1. SrCl2·6H2O in P321, No. 150: DFT (r2SCAN) refractive index for light polarized perpendicular to the c axis 1.557, nc 1.507 [experimental value: refractive index = 1.536 (powder, at 589 nm, in the basal plane, grain immersion in white light), refractive index = 1.487 (trigonal, at 589 nm, along c)]
2. Ge0.75Pb0.25Se in Pnma, No. 62, disordered solid solution: r2SCAN+rVV10 formation energy -0.3 eV/atom
3. rock-salt yttrium monoantimonide: optB86b-vdW cell volume per atom 29 Å^3/atom [experimental value: volume = 29.28 Å³/atom (diffraction)]
4. EuAuIn2 in Cmcm, No. 63, (001) facet, outermost layer EuAu, subsurface In and, on the other side, outermost layer In, subsurface In: DFT (r2SCAN) γ_avg 0.92 J m⁻², half the trace of the mean surface stress tensor (tensile positive) 0.5 N/m
5. MgNi3 in P-4m2, neutral Mg-on-Ni antisite (16-fold site), 24-atom cell, Mg-rich: MS-B86bl (remark: doubtful: it includes the strain energy of another functional's geometry) formation energy E_f -1.3 eV
6. TaVP2O10 in P4mm, No. 99: DFT (PBEsol) photon energy at which the absorption coefficient reaches 10 μm⁻¹ 2.189 eV, power reflection coefficient at 589 nm 21.00 %, refractive index at 589 nm 2.612, extinction coefficient at 589 nm 0.421, refractive index at 193 nm 1.534, extinction coefficient at 193 nm 1.107
7. Hf3Pd4As4 in Pm, No. 6: DFT (r2SCAN) magnetic moment 0.0 μB per atom
8. GeTeSe in P-4: r2SCAN+rVV10 cell volume per atom 30 Å^3/atom
9. TiPd4Al5 in P4/mmm: DFT (r2SCAN) 298 K rms displacement ⟨u_c²⟩^(1/2) of titanium atoms 0.070 Å, u_rms of Ti perpendicular to c at 298 K 0.072 Å, 298 K rms displacement ⟨u_c²⟩^(1/2) of palladium atoms 0.097 Å, u_rms of Pd perpendicular to c at 298 K 0.084 Å, 298 K rms displacement ⟨u_c²⟩^(1/2) of aluminum atoms 0.079 Å, u_rms of Al perpendicular to c at 298 K 0.080 Å
10. Na3BiCl6 in R-3: r2SCAN+rVV10 hull distance 20 meV atom⁻¹, cohesive energy per atom 3.14 eV/atom, volumetric mass density 3.05 g/cm³, heat of formation with spin-orbit effects included -1.716 eV/atom
11. La2(SeO3)3 in Pnma: DFT (r2SCAN) CBM effective mass 2.90 m_e
12. CuCd2GaSe4 in I-42m, No. 121: r2SCAN+rVV10 shear modulus G 20.3 GPa, modulus of elasticity in tension 55.0 GPa, ν 0.35, volumetric mass density 5.64 g/cm³, bulk modulus 61.7 GPa, A^U 0.88
13. Cr4Rh3Pt in Pmma, No. 51: DFT (r2SCAN) Fermi-level density of states g(EF) in the presence of SOC 0.89 per eV per atom, cohesive energy with SOC 4.57 eV/atom
14. Ni5O4(AsO4)2 in C2: r2SCAN+U shear modulus G 61 GPa, modulus of elasticity in tension 155 GPa
15. Pt8Zn2Sn in C2/m: DFT (r2SCAN) calculated energy gap including spin-orbit interaction 0.00 eV
16. BaSr5O6 in C2/m, No. 12, holes: HSE06 + spin-orbit coupling S (300 K, doping 1e+18 cm⁻³) 704 μV K⁻¹, S (300 K, doping 1e+19 cm⁻³) 506 μV K⁻¹, S (300 K, doping 1e+20 cm⁻³) 310 μV K⁻¹, S (300 K, doping 1e+21 cm⁻³) 132 μV K⁻¹